Simulation summary

| Compound | Space group | System | Functional | Volume per atom [A^3/atom] | expt. |
|---|---|---|---|---|---|
| L12 VRh3 | - | - | HISS | 13.1 | volume 13.66 Å³/atom (diffraction) |
| Hf2ZrGa | P4/mmm, #123 | - | r²SCAN | 20.0 | - |
| BaCa2Cl6 | P-31m, #162 | - | r²SCAN | 31.7 | - |
| AsP3 | R3m, #160 | - | r2SCAN+rVV10 | 23.0 | - |
| LuInO3 | Pnma, #62 | - | r²SCAN | 12.6 | - |
| MgZrPdZn | F-43m, #216 | - | PET-OMat-S (machine-learned potential) | 17.6 | - |
| CuGa7 | Fm-3m, #225 | - | GGA-PBEsol | 16.5 | - |
| RbYO2 | P63/mmc | - | r²SCAN | 17.1 | - |
| Ta4InC2S | P-6m2, #187 | - | r²SCAN | 14.6 | - |
| Ag2CdSiSTe3 | Cm | - | r²SCAN | 28.9 | - |
| CoAl5 | P-3m1, #164 | - | GGA-PBEsol | 14.7 | - |
| Y4ZnAl3 | P4/mmm, #123 | - | r²SCAN | 23.2 | - |
| Cu2TaSe4 | P-42m | - | r2SCAN+rVV10 | 24.1 | - |
| Y3Au4Zn2 | Amm2 | - | r²SCAN | 20.8 | - |
| AgMgBeAlTe4 | I-4, #82 | - | r2SCAN+rVV10 | 28.7 | - |
| NaNi(SO4)F | C2/c | - | r2SCAN+U | 11.3 | - |
| SO2 | P212121, #19 | at 4 gigapascals | r2SCAN+D3(BJ)-ATM | 13.9 | SO2 (Aea2) at ambient pressure: volume 18.45 Å³/atom (143 K, diffraction) |
| LaCuGa11 | C2/m, #12 | - | r²SCAN | 18.2 | - |
| I8BrCl3 | P1 | -0.75% biaxial strain in the (100) plane | r2SCAN+D3(BJ) | 40.1 | - |
| NaLi2As | R3m, #160 | - | LDA | 19.6 | - |
| SrRhPtAl5 | Imm2, #44 | - | r²SCAN | 18.9 | - |
| CaAu6Bi2 | P3m1, #156 | - | r2SCAN+rVV10 | 21.0 | - |
| La3Mg2Ga | Cmmm | - | r²SCAN | 29.8 | - |
| beta-V2O5 | - | (001)-plane biaxial strain: +1.2% | SCAN+rVV10 | 11.2 | unstrained V2O5 (Pmmn): volume 12.65 Å³/atom (diffraction) |